Simulation summary

crystal & space group & functional & result & measured \\
\hline
sodium copper americium fluoride NaCu₂AmF₈ & I422 & r2SCAN+U & saturation magnetization 0.30 T & - \\
CuFe₂O₁₄P₄ & P2₁/c & r2SCAN+U & saturation magnetization 0.39 T & - \\
niobium vanadium telluride Nb₃VTe₈ & P6̄m2 & r2SCAN+rVV10 & saturation magnetization 0.13 T; degree of spin polarisation at the Fermi energy -16 % & - \\
La5CoGe2 & Pbam & DFT (r2SCAN) & saturation magnetization 0.002 T; degree of spin polarisation at the Fermi energy -13 % & - \\
intermetallic La₈CoGa₂ & C2/m & DFT (r2SCAN) & saturation magnetization 0.038 T; degree of spin polarisation at the Fermi energy -2 % & - \\
ordered MnAs₀.₅P₀.₅ & Pmma & DFT (r2SCAN) & saturation magnetization 1.27 T; degree of spin polarisation at the Fermi energy 12 % & - \\
europium fluorochloride & P4/nmm & DFT (r2SCAN) & saturation magnetization 1.40 T & - \\
intermetallic TiAuZn & P6̄2m & DFT (r2SCAN) & saturation magnetization 0.053 T; degree of spin polarisation at the Fermi energy 4 % & - \\
Na₃PuSb₂Te₆ & C2/m & r2SCAN+rVV10 & saturation magnetization 0.15 T & - \\
B₂CoFe₄Si & I4/mcm & DFT (r2SCAN) & saturation magnetization 1.52 T; degree of spin polarisation at the Fermi energy -54 % & B2CoFe4Si (alloy, tetragonal Cr5B3 type, I4/mcm): saturation moment per atom = 0.905 μB (5 K, SQUID magnetometry) \\
thallium cerium indium sulfide Tl₄Ce₃InS₈ & R3̄m & r2SCAN+rVV10 & saturation magnetization 0.026 T; degree of spin polarisation at the Fermi energy 24 % & - \\
thallium manganese tin sulfide Tl₂Mn₂SnS₆ & C2/m & DFT (r2SCAN) & saturation magnetization 0.36 T; degree of spin polarisation at the Fermi energy 100 % & - \\